Computed values

compound  symmetry  case  measured  theory  cell volume per atom [Å^3/atom]
Hf2Pd  I4/mmm  no spin  Hf2Pd (I4/mmm): volume 19.48 Å³/atom (diffraction)  r²SCAN  19.3
orthorhombic Zr3S4  Cmmm  -  -  r²SCAN  19.7
trigonal Gd2CI2  P-3m1  -  -  r²SCAN+rVV10  27.7
orthorhombic TiMo3  Immm  -  -  LDA  15.0
rhombohedral Ba2RhIr  R3m  -  -  r²SCAN+rVV10  35.4
orthorhombic Y3Cu2Ga9  Immm  -  -  r²SCAN  17.8
MoO3  P63  -  MoO3 (Pnma): volume 12.68 Å³/atom (293 K, diffraction)  HSE06  12.3
hexagonal GdHBr2  P63/mmc  -  -  r²SCAN+rVV10  22.6
tetragonal Ca4MnSi3  I4/mcm  -  -  r²SCAN  24.4
VRh5Pt6  Immm  -  -  r²SCAN  14.4
monoclinic FeAs3  C2/c  -  -  r²SCAN  17.7
orthorhombic Sr3Ag4Sn4  Immm  -  -  r²SCAN  26.3